Task: estimate the r²SCAN result for gallium oxide (Ga2O3) (space group #60).
Answer: vibrational entropy (50 K) 2.5 J/(mol K), vibrational entropy (100 K) 15.5 J/(mol K), vibrational entropy (200 K) 50.0 J/(mol K), vibrational entropy (298 K) 82.5 J/(mol K), vibrational entropy (600 K) 156.0 J/(mol K) and vibrational entropy (1000 K) 216.5 J/(mol K)
When Ga2O3 (C2/m) is measured, the standard entropy is 85 J/(mol K) (298.15 K, evaluated compilation).

Q: What does r²SCAN give for Ag6F12Ta (space group #148)?
A: The vibrational entropy (50 K) is 139 J/(mol K), the vibrational entropy (100 K) is 304 J/(mol K), the vibrational entropy (200 K) is 543 J/(mol K), the vibrational entropy (298 K) is 709 J/(mol K), the vibrational entropy (600 K) is 1022 J/(mol K) and the vibrational entropy (1000 K) is 1260 J/(mol K).

Q: What does PET-OMAD-S (machine-learned potential) give for Ir3Si (space group #140)?
A: The lowest optical phonon at the zone centre (negative if imaginary) is 56.81 cm⁻¹, the mean linear thermal expansion coefficient at 300 K is 7.150 10⁻⁶/K, the mean Grüneisen parameter at 300 K is 2.326, the heat capacity at constant pressure at 300 K is 93.48 J/(mol K) and the entropy at 298.15 K is 125.76 J/(mol K).

Task: estimate the PBEsol+DMFT result for CrFe4Ir4 (space group I4/mmm).
Answer: electronic heat capacity coefficient γ 104.13 mJ/(mol K²)

Task: estimate the self-consistent phonons (a learned potential corrected by r2SCAN, on DFT's structure as the potential relaxed it when warm) result for Al3Hf5N (space group #193) (temperature: 300).
Answer: vibrational entropy at 300 K by SCPH in a potential corrected to r2SCAN 278.1 J/(mol K) and anharmonicity σ, without zero-point motion, at 300 K by SCPH in a potential corrected to r2SCAN 0.17

Q: What does r2SCAN+rVV10 give for F2ORe (space group #12)?
A: The energy above hull is 61 meV/atom, the cohesive energy is 5.15 eV/atom, the states at Fermi level is 0.16 per eV per atom, the unenhanced Sommerfeld coefficient is 1.48 mJ/(mol K²), the density is 7.33 g/cm³ and the formation energy with spin-orbit coupling is -1.983 eV/atom.

Task: estimate the harmonic phonons (r2SCAN+U, with PBEsol+U's Born charges) result for In3CrF6 (space group Pmn21).
Answer: ratio of the lowest phonon gap's upper edge to its lower (1 if there is no gap) by r2SCAN+U 1.07, zero-point energy by r2SCAN+U 39.0 meV per atom, vibrational entropy at 298 K by r2SCAN+U 351 J/(mol K) and harmonic heat capacity at 298 K by r2SCAN+U 222 J/(mol K)

Q: What does r²SCAN give for Sr4Pt (space group Pm-3m)?
A: The energy above hull is 26 meV/atom, the cohesive energy is 3.01 eV/atom, the states at Fermi level is 0.65 per eV per atom, the unenhanced Sommerfeld coefficient is 7.70 mJ/(mol K²), the density is 4.07 g/cm³ and the formation energy with spin-orbit coupling is -0.413 eV/atom.

Task: estimate the a learned potential, harmonic, on a structure that the potential relaxed and DFT didn't result for FMoS7Se8Si7 (space group #1).
Answer: ratio of the lowest phonon gap's upper edge to its lower (1 if there is no gap) by a learned potential 1.13, zero-point energy by a learned potential 48.6 meV per atom and vibrational entropy at 298 K by a learned potential 679 J/(mol K)

Q: What does r2SCAN+DMFT at 600 K with a fixed double counting give for ScTi2N (space group Cmmm)?
A: The magnetic ions' share of the states at the poorer edge of the gap by DMFT, taken as 0 if there is no gap or a wide band sets it is 0.00 % and the electronic heat capacity coefficient by DMFT is 9.2 mJ/(mol K²).

Q: What does r2SCAN+rVV10 give for Sr4AuGa (space group P4/mmm)?
A: The energy above hull is 43 meV/atom, the cohesive energy is 2.85 eV/atom, the states at Fermi level is 0.59 per eV per atom, the unenhanced Sommerfeld coefficient is 8.34 mJ/(mol K²), the density is 4.74 g/cm³ and the formation energy with spin-orbit coupling is -0.413 eV/atom.

Task: estimate the PBEsol+DMFT result for Al3Co2Nb (space group #123).
Answer: electronic heat capacity coefficient γ 10.818 mJ/(mol K²)